DFT results

Crystal  Symmetry  System  Theory  Remark  Result  experiment
Ca$_3$BeN$_2$O  P4/mmm  -  PBEsol  -  hole effective mass m$_h$* harmonically averaged over directions 0.699 mₑ; Hill-averaged shear modulus G$_H$ 49.96 GPa; E$_{VRH}$ 128.2 GPa; C11 190.0 GPa; C12 44.70 GPa  -
yttrium oxyorthogermanate (Y$_2$GeO$_5$)  C2/c  -  r2SCAN  doubtful  hole effective mass m$_h$* harmonically averaged over directions 2.214 mₑ  -
NiZrO3  R-3  -  PBEsol  doubtful: two programs disagree under PBEsol  hole effective mass m$_h$* harmonically averaged over directions 5.723 mₑ  -
K$_3$SbO$_4$  P-43n  (001) in-plane biaxial strain of -4.5%, no out-of-plane cell relaxation  BLYP+D3  doubtful  hole effective mass m$_h$* harmonically averaged over directions 4.956 mₑ  -
HfS$_2$Cl$_2$  C2/m  -  LDA  -  hole effective mass m$_h$* harmonically averaged over directions 2.569 mₑ  -
CsAuPbTe2  Cmme  -  PBEsol  doubtful: the gap is so narrow that the bands may be inverted  hole effective mass m$_h$* harmonically averaged over directions 0.528 mₑ  -
Ca2Cu2LaScSe6  Pm  -  r2SCAN  doubtful  hole effective mass m$_h$* harmonically averaged over directions 0.911 mₑ  -
cesium manganese bromide (CsMnBr$_3$)  Pm-3m  -  r2SCAN  -  hole effective mass m$_h$* harmonically averaged over directions 0.859 mₑ; maximum site-projected spin moment 4.472 μ_B  CsMnBr3 (P63/mmc): ordered moment 3.3 μB (for Mn, extrapolated to 0 K, by neutron scattering)
In3Al3P4As2  P3m1  -  AM05  -  hole effective mass m$_h$* harmonically averaged over directions 0.247 mₑ  -
antimony oxybromide (SbOBr)  P4/nmm  -  LDA  -  hole effective mass m$_h$* harmonically averaged over directions 0.783 mₑ  -
rhombohedral molybdenum disulfide  -  shear strain of +3% between the [1-100] and [0001] directions  r2SCAN+rVV10  -  hole effective mass m$_h$* harmonically averaged over directions 0.762 mₑ  unstrained MoS2 (2H, P63/mmc): hole mass 0.8 m_e (in the basal plane, 20 K, ARPES)
Cs$_4$KCuO$_2$Se  P4/mmm  -  HSE06  doubtful  hole effective mass m$_h$* harmonically averaged over directions 1.868 mₑ  -
BeMgCd2Se4  P-42m  -  AM05  -  hole effective mass m$_h$* harmonically averaged over directions 0.355 mₑ  -
C$_{16}$H$_4$Cl$_4$N$_4$  P-1  pressure: 4 GPa  SG4  doubtful  hole effective mass m$_h$* harmonically averaged over directions 1.521 mₑ  -
C$_6$N$_6$S$_3$  P2$_1$  -  LDA  -  hole effective mass m$_h$* harmonically averaged over directions 3.124 mₑ  -
ordered Rb$_{0.25}$K$_{0.75}$CuO  Imm2  -  PBEsol  doubtful  hole effective mass m$_h$* harmonically averaged over directions 0.740 mₑ  -
InPS$_3$  C2/m  -  rVV10  doubtful  hole effective mass m$_h$* harmonically averaged over directions 0.578 mₑ  -
RbVP$_2$O$_8$  C2/m  -  M11-L  doubtful  hole effective mass m$_h$* harmonically averaged over directions 3.264 mₑ  -
ordered Hf$_{0.5}$Zr$_{0.25}$Ti$_{0.25}$S$_2$  Pm  -  GLLB-SC  -  hole effective mass m$_h$* harmonically averaged over directions 0.395 mₑ  -
CsIBr  C2/m  C2/m order with 100% unlike pairs  PBEsol  doubtful  hole effective mass m$_h$* harmonically averaged over directions 1.362 mₑ  -
InGaAlP3  P3m1  -  SCAN+rVV10  -  hole effective mass m$_h$* harmonically averaged over directions 0.266 mₑ  -
MgAlPSe  R3m  -  PBEsol  -  hole effective mass m$_h$* harmonically averaged over directions 0.375 mₑ; Hill-averaged shear modulus G$_H$ 26.62 GPa; E$_{VRH}$ 70.21 GPa; C11 109.4 GPa; C12 44.34 GPa  -
rubidium tetrachloropalladate (Rb$_2$PdCl$_4$)  P4/mmm  -  optB88-vdW  doubtful  hole effective mass m$_h$* harmonically averaged over directions 4.814 mₑ  -
HfSiO4  I41/amd  -  HSE06  -  hole effective mass m$_h$* harmonically averaged over directions 2.280 mₑ  -